Simulation summary

compound; space group; system; measured; theory; remark; result
DyNiAl2; Cmcm; -; -; DFT-r2SCAN; doubtful: it includes the strain energy of another functional's geometry; ΔEf -0.65 eV per atom
Cu1 Pd3 Sn4 Sr2; P-4m2, #115; (001) face, terminated by Sr over Sn and, on the other side, terminated by Pd over 2 Sn; -; DFT-r2SCAN; -; "surface energy averaged over both terminations 1.01 J m-2; mean direction-averaged surface stress (tensile positive) -0.2 N/m"
B2 In1 Ti2; Cmmm, #65; -; -; DFT-r2SCAN; -; "unscreened Drude plasma energy 3.64 eV; lowest of the three principal unscreened plasma energies 2.83 eV; lowest plasmon frequency 17.99 eV; absorptance averaged over the solar spectrum in the opaque limit 48 %; visible transmittance T_vis at a film thickness of 10 nm 26 %; width of the energy range where the principal components of Re ε differ in sign 0.00 eV"
CdUF6; Fm-3m; -; -; r2SCAN+U; -; "Cd 4d orbital occupancy per atom 9.9; band center ε_4d − E_VBM of occupied Cd states -7.61 eV; U 6d orbital occupancy per atom 1.1; band center ε_6d − E_VBM of occupied U states -5.42 eV; U 5f orbital occupancy per atom 2.6; band center ε_5f − E_VBM of occupied U states -1.20 eV"
Al1 As2 In1; R3m, #160; arsenic on the aluminum site (As_Al); -; r2SCAN+rVV10 with HSE06 band edges; -; "unpaired-spin count for q = +2 0.00; unpaired-spin count for q = +1 1; unpaired-spin count for q = 0 0.00"
a-Ag13P9Te73Se5 (at.%); -; -; -; r2SCAN+rVV10; "a learned potential made the glass; its conductivities tend to be high"; "minimum thermal conductivity at 300 K (Cahill-Pohl model) 0.27 W/(m K); Cahill–Pohl κ_min in the high-temperature limit 0.27 W/(m K); longitudinal sound speed cL 2.41 km/s; shear wave velocity 1.25 km/s"
F6 Rb3 Ti1; P-1, #2; -; -; r2SCAN+U; -; net magnetization 0.062 T
Ba4 Na1 O12 Sb3; Im-3m, #229; -; -; r2SCAN with HSE06 band edges; -; "p-type limit of EF − EV 1.17 eV; n-type doping limit (E_CBM − EF) -0.52 eV"
chalcopyrite CdSnAs2; -; substitutional indium impurity at the cadmium site (In_Cd); -; DFT-HSE06; further charges may be stable; "(+1/0) thermodynamic transition level above the valence band edge 0.28 eV; donor ionization energy (+1/0) 0.00 eV"
Ag2 Ba1 F5; C2/m, #12; -; -; DFT-HSE06; -; computed band gap 0.00 eV
As1 Au1 Sn1; C2, #5; -; -; r2SCAN+SOC; The undoped crystal's own electrons and holes change the coefficient by 10 μV/K or more up to 10¹⁹ per cm³ at 300 K, up to 10²⁰ at 600 K and up to 10²⁰ at 900 K, and the second set's often at heavier doping and lower temperature too. Those values, of which some even have their sign reversed, hang on the gap, and on giving electrons and holes the same relaxation time. r2SCAN usually makes a gap too narrow. HSE06 gives these bands a gap of 0.14 eV; "intrinsic σ/τ along the most conductive axis at 300 K 1.6 ×10¹⁸ per Ω m s; intrinsic σ/τ along the most conductive axis at 600 K 7.5 ×10¹⁸ per Ω m s; intrinsic σ/τ along the most conductive axis at 900 K 18 ×10¹⁸ per Ω m s; undoped σ/τ along the second-best conducting axis at 300 K 0.92 ×10¹⁸ per Ω m s; undoped σ/τ along the second-best conducting axis at 600 K 4.5 ×10¹⁸ per Ω m s; undoped σ/τ along the second-best conducting axis at 900 K 11 ×10¹⁸ per Ω m s"
O4 Sn3; P4_2/mbc, #135; oxygen vacancy defect (Vac_O), 8g site at (0.33, 0.83, 0.25); -; DFT-HSE06; further charges may be stable; "(−1/−2) thermodynamic transition level above the valence band edge 2.26 eV; (−1/−2) thermodynamic transition level below the conduction band edge 0.09 eV"
Co1 Se2 Zr6; P-62m, #189; -; -; MACE-MPA-0 (machine-learned potential); -; frequency of the lowest Γ-point optical mode (negative values denote imaginary frequencies) 81.79 cm-1
Ca2 Ir1 O6 Sc1; C2/m, #12; -; -; DFT-r2SCAN; -; "Ir spin moment magnitude (with SOC) 0.73 μ_B; O spin moment magnitude (with SOC) 0.11 μ_B; total spin magnetization with SOC 1.75 μB per formula unit"
Pt1 S8 Sn3; R-3m, #166; -; -; r2SCAN+rVV10; -; "one-dimensional r.m.s. amplitude of vibration of platinum atoms at 298 K 0.081 Å; one-dimensional r.m.s. amplitude of vibration of tin atoms at 298 K 0.098 Å; one-dimensional r.m.s. amplitude of vibration of sulfur atoms at 298 K 0.097 Å"
monolayer Sb2Te3 on a RhTe2 electrode; -; -; -; r2SCAN+rVV10; -; "unrelaxed separation energy per unit area 0.339 J m-2; vertical distance between the monolayer and the surface 3.31 Å; WF of the contact 5.06 eV; vacuum level with the sheet relative to that without it -0.355 eV"
cuprostibite (Cu2Sb); -; -; -; DFT-r2SCAN; -; "shortest Cu–Cu distance 2.57 Å; first-neighbor distance r(Cu–Sb) 2.64 Å"
Y3Pt4Ge6; P21/m; (20-1) surface; -; DFT-r2SCAN; -; work function Φ 4.14 eV
MgS; P63mc; -; MgS (Fm-3m): highest zone-centre phonon = 240 cm⁻¹ (infrared spectroscopy); DFT-r2SCAN; without LO-TO splitting; highest optical phonon frequency at Γ 419 cm-1
Cu2 Mg1 S1 Se1 Si1 Te2; Cm, #8; -; -; MACE-MPA-0 (machine-learned potential); -; ΔEf -0.43 eV per atom
Ag2 Sc2 Y1; P4/mbm, #127; -; -; DFT-r2SCAN; -; "avg. Bader charge (Y) 0.99 e; avg. Bader charge (Sc) 1.39 e; avg. Bader charge (Ag) -1.88 e"
Ga3 Ge4 Ni1 Sr2; P-4m2, #115; -; -; DFT-r2SCAN; -; "width of the energy range where the principal components of Re ε differ in sign 0.06 eV; average interband dielectric loss factor ε″ over the 800–2500 nm band 35"
Bi1 Ca4 I1 Te2; I4/mmm, #139; -; -; r2SCAN+rVV10; -; "electron mass m* in the basal (ab) plane 0.31 m0; electron effective mass along the c axis 0.50 m0"
Ag1 Cu1 Sc1; P4/nmm, #129; -; -; DFT-r2SCAN; -; "unsigned quadrupole coupling constant (QCC) of Cu 3.67 MHz; highest NQR transition frequency for Cu 1.84 MHz; electric field gradient (EFG) Vzz at silver nuclei -6.19 ×10²¹ V/m²; electric field gradient asymmetry η at the silver nucleus 0.00"
Li1 O4 Rb1 Se1; F-43m, #216; -; -; DFT-PBEsol; -; "frequency of the lowest Γ-point optical mode (negative values denote imaginary frequencies) -110.4 cm-1; average high-frequency dielectric constant 2.303; polarization-averaged long-wavelength refractive index 1.518; extraordinary minus ordinary refractive index 0.000"
Ce1 K1 O12 P4; P2_1, #4; -; -; r2SCAN+U; -; "K 3p orbital occupancy per atom 6.0; band center ε_3p − E_VBM of occupied K states -13.49 eV; Ce 5d orbital occupancy per atom 1.0; band center ε_5d − E_VBM of occupied Ce states -6.22 eV; Ce 4f orbital occupancy per atom 1.2; band center ε_4f − E_VBM of occupied Ce states -0.20 eV"
CdSn2O2Cl2; C2/m; -; -; DFT-HSE06; -; computed band gap 2.88 eV
Al4 As2 P1 Sb1; P-42m, #111; -; -; DFT-HSE06; -; computed band gap 1.25 eV
Ag1 Br4 Co1 Na1; I-4, #82; -; -; r2SCAN+U+rVV10 shifted to the HSE06 gap; -; "static refractive index n(0) 1.81; ε_inf 3.27; real part of the complex refractive index at 589 nm 1.85; long-wavelength birefringence 0.085; birefringence at 589 nm 0.093; νd 26"
Co3 Si5 W1; I-4m2, #119; under biaxial strain of -0.8% in the (001) plane; -; DFT-r2SCAN; -; "unit cell dimension a 3.775 Å; c-axis lattice parameter 16.48 Å; density ρ 7.086 g/cc; ⟨dNN⟩ 2.321 Å; smallest first-neighbour distance of tungsten 2.336 Å; first-shell W bond distance (max.) 2.336 Å"
Mo1 O6 Y2; C2/c, #15; neutral molybdenum vacancy defect (Vac_Mo), μ_Mo at the Mo-rich limit; -; DFT-r2SCAN; -; defect formation enthalpy ΔHf 12.68 eV
SrScAgSe3; Cmcm; -; -; DFT-PBEsol; without LO-TO splitting; highest optical phonon frequency at Γ 232 cm-1